DFT results

Ba3Mg2Sb4 (space group C2/m)
functional: r2SCAN+rVV10
vibrational entropy (50 K): 71.1 J/(mol K)
vibrational entropy (100 K): 171.9 J/(mol K)
vibrational entropy (200 K): 307.8 J/(mol K)
vibrational entropy (298 K): 392.4 J/(mol K)
vibrational entropy (600 K): 547.2 J/(mol K)
vibrational entropy (1000 K): 661.5 J/(mol K)

Mg4Ag5 (space group Immm)
functional: r2SCAN
energy above hull: 56 meV/atom
cohesive energy: 2.49 eV/atom
states at Fermi level: 0.28 per eV per atom
unenhanced Sommerfeld coefficient: 5.85 mJ/(mol K²)
density: 6.48 g/cm³

Ba4Sr5 (space group P63/mcm)
functional: r2SCAN
energy above hull: 21 meV/atom
cohesive energy: 1.90 eV/atom
states at Fermi level: 0.75 per eV per atom
unenhanced Sommerfeld coefficient: 15.84 mJ/(mol K²)
density: 3.00 g/cm³

ScZr3C (space group Pm-3m)
functional: PET-OMAD-S (machine-learned potential)
lowest optical phonon at the zone centre (negative if imaginary): 157.1 cm⁻¹
mean linear thermal expansion coefficient at 300 K: 6.792 10⁻⁶/K
mean Grüneisen parameter at 300 K: 1.199
heat capacity at constant pressure at 300 K: 111.75 J/(mol K)
entropy at 298.15 K: 149.20 J/(mol K)

Hf6IrGa2 (space group P-62m)
functional: r2SCAN
energy above hull: 41 meV/atom
cohesive energy: 6.20 eV/atom
states at Fermi level: 0.97 per eV per atom
unenhanced Sommerfeld coefficient: 20.61 mJ/(mol K²)
density: 13.09 g/cm³
formation energy with spin-orbit coupling: -0.545 eV/atom

a-Cu0.66Ni0.19P0.15
functional: r2SCAN
remark: a learned potential made the glass
states at Fermi level: 0.35 per eV per atom
bare Sommerfeld coefficient: 0.99 ×10⁻⁴ k_B/K per atom

Ca2ZnNi2 (space group C2/m)
functional: PBEsol+DMFT
electronic heat capacity coefficient γ: 7.425 mJ/(mol K²)

Fe3GaSi2 (space group P6/mmm), +1.6% (0001) biaxial strain, out-of-plane dimension fixed
functional: PBEsol+DMFT
electronic heat capacity coefficient γ: 103.38 mJ/(mol K²)

YMgSn2 (space group I-42m)
functional: r2SCAN
energy above hull: 0.0 meV/atom
cohesive energy: 3.65 eV/atom
states at Fermi level: 0.19 per eV per atom
unenhanced Sommerfeld coefficient: 1.80 mJ/(mol K²)
density: 5.82 g/cm³
formation energy with spin-orbit coupling: -0.562 eV/atom

V5MoFe2 (space group I4/mmm)
functional: r2SCAN
energy above hull: 24 meV/atom
cohesive energy: 4.87 eV/atom
states at Fermi level: 0.56 per eV per atom
unenhanced Sommerfeld coefficient: 10.64 mJ/(mol K²)
density: 7.31 g/cm³

Ca4MgAg (space group P4/mmm)
functional: r2SCAN
energy above hull: 38 meV/atom
cohesive energy: 2.27 eV/atom
states at Fermi level: 0.91 per eV per atom
unenhanced Sommerfeld coefficient: 12.90 mJ/(mol K²)
density: 2.46 g/cm³

CoAg2Cu (space group R3m)
functional: PBEsol+DMFT
electronic heat capacity coefficient γ: 89.60 mJ/(mol K²)

Cu4Cd2Zn (space group R-3), element: Zn
functional: r2SCAN, harmonic, at constant volume
harmonic heat capacity at 298 K by r2SCAN: 168.0 J/(mol K)

RuPdP (space group F-43m)
functional: PET-OMAD-S (machine-learned potential)
lowest optical phonon at the zone centre (negative if imaginary): 241.1 cm⁻¹
mean linear thermal expansion coefficient at 300 K: 7.573 10⁻⁶/K
mean Grüneisen parameter at 300 K: 1.916
heat capacity at constant pressure at 300 K: 67.98 J/(mol K)
entropy at 298.15 K: 80.34 J/(mol K)

ordered TaNiGe0.5Si0.5 (space group Pmc21)
functional: r2SCAN
energy above hull: 0.0 meV/atom
cohesive energy: 6.21 eV/atom
states at Fermi level: 0.50 per eV per atom
unenhanced Sommerfeld coefficient: 3.51 mJ/(mol K²)
density: 11.79 g/cm³
formation energy with spin-orbit coupling: -0.582 eV/atom

ordered Sc0.25Al0.75N (space group Cm)
functional: r2SCAN, harmonic
ratio of the lowest phonon gap's upper edge to its lower (1 if there is no gap) by r2SCAN: 1.04
zero-point energy by r2SCAN: 90.1 meV per atom
vibrational entropy at 298 K by r2SCAN: 23.4 J/(mol K)

ordered Hf0.5Zr0.5Si2 (space group Amm2)
functional: r2SCAN
energy above hull: 4 meV/atom
cohesive energy: 5.73 eV/atom
states at Fermi level: 0.21 per eV per atom
unenhanced Sommerfeld coefficient: 1.50 mJ/(mol K²)
density: 6.42 g/cm³
formation energy with spin-orbit coupling: -0.609 eV/atom

melt-quenched amorphous SiYOxNy (Si:Y = 94:6, O:N = 65:35)
functional: r2SCAN+rVV10
remark: a learned potential made the glass
vibrational entropy at 300 K: 1.50 k_B per atom
zero-point energy: 105 meV/atom

K4ThO4 (space group P-1)
functional: r2SCAN, harmonic, at constant volume
harmonic heat capacity at 298 K by r2SCAN: 203.4 J/(mol K)

Sr2Ag3AuIn4 (space group P-4m2)
functional: r2SCAN
energy above hull: 43 meV/atom
cohesive energy: 2.92 eV/atom
states at Fermi level: 0.44 per eV per atom
unenhanced Sommerfeld coefficient: 10.5 mJ/(mol K²)
density: 7.57 g/cm³
formation energy with spin-orbit coupling: -0.405 eV/atom

Y3NiPd2 (space group P4/mmm)
functional: r2SCAN
energy above hull: 46 meV/atom
cohesive energy: 4.89 eV/atom
states at Fermi level: 0.61 per eV per atom
unenhanced Sommerfeld coefficient: 8.70 mJ/(mol K²)
density: 7.21 g/cm³

ZrPdGa (space group P63/mmc)
functional: PBEsol+DMFT
electronic heat capacity coefficient γ: 3.774 mJ/(mol K²)

Y2Co2Cu (space group Immm)
functional: PBEsol+DMFT
electronic heat capacity coefficient γ: 16.565 mJ/(mol K²)

U2Nb3Ge4 (space group Pnma)
functional: r2SCAN
energy above hull: 0.0 meV/atom
cohesive energy: 5.66 eV/atom
states at Fermi level: 0.62 per eV per atom
unenhanced Sommerfeld coefficient: 13.14 mJ/(mol K²)
density: 10.08 g/cm³
formation energy with spin-orbit coupling: -0.591 eV/atom

Ti4TaIr (space group C2/m)
functional: r2SCAN
energy above hull: 20 meV/atom
cohesive energy: 6.03 eV/atom
states at Fermi level: 1.08 per eV per atom
unenhanced Sommerfeld coefficient: 15.24 mJ/(mol K²)
density: 9.59 g/cm³
formation energy with spin-orbit coupling: -0.396 eV/atom

NaMgBO3 (space group C2/c)
functional: a learned potential, harmonic, on a structure that the potential relaxed and DFT didn't
ratio of the lowest phonon gap's upper edge to its lower (1 if there is no gap) by a learned potential: 1.12
zero-point energy by a learned potential: 90.1 meV per atom
vibrational entropy at 298 K by a learned potential: 98.4 J/(mol K)

Hf2IrAl8 (space group P4/mmm)
functional: r2SCAN
energy above hull: 30 meV/atom
cohesive energy: 4.96 eV/atom
states at Fermi level: 0.33 per eV per atom
unenhanced Sommerfeld coefficient: 8.5 mJ/(mol K²)
density: 6.87 g/cm³
formation energy with spin-orbit coupling: -0.541 eV/atom

MgAuO2 (space group Cmmm)
functional: r2SCAN
vibrational entropy (50 K): 6.8 J/(mol K)
vibrational entropy (100 K): 22.8 J/(mol K)
vibrational entropy (200 K): 56.8 J/(mol K)
vibrational entropy (298 K): 85.6 J/(mol K)
vibrational entropy (600 K): 146.8 J/(mol K)
vibrational entropy (1000 K): 195.6 J/(mol K)

BaCaCoN2 (space group C2/m)
functional: r2SCAN
isochoric heat capacity (50 K): 25.5 J/(mol K)
isochoric heat capacity (100 K): 57.0 J/(mol K)
isochoric heat capacity (200 K): 91.5 J/(mol K)
isochoric heat capacity (298 K): 106.5 J/(mol K)
isochoric heat capacity (600 K): 119.5 J/(mol K)
isochoric heat capacity (1000 K): 122.5 J/(mol K)

nickel monosilicide (NiSi) (space group Pmmn), double counting: fixed, bands: r2scan, kelvin: 600
functional: r2SCAN+DMFT at 600 K with a fixed double counting, paramagnetic
paramagnet's gap by DMFT: 0.0 eV
mass enhancement by DMFT: 1.11
electronic heat capacity coefficient γ by DMFT, per formula unit: 1.2 mJ/(mol K²)
paramagnet's largest lasting local moment along one axis by DMFT: 0.00 μB
largest instantaneous local moment along one axis by DMFT: 0.94 μB
expt.: NiSi (Pnma): band gap = 0 eV (a metal, no gap), Sommerfeld coefficient = 1.73 mJ/(mol K²)

Ti5RhIr6 (space group Immm)
functional: r2SCAN
energy above hull: 12 meV/atom
cohesive energy: 6.87 eV/atom
states at Fermi level: 0.46 per eV per atom
unenhanced Sommerfeld coefficient: 13.0 mJ/(mol K²)
density: 14.08 g/cm³
formation energy with spin-orbit coupling: -0.894 eV/atom

Fe5Al6 (space group Immm)
functional: PBEsol+DMFT
electronic heat capacity coefficient γ: 96.05 mJ/(mol K²)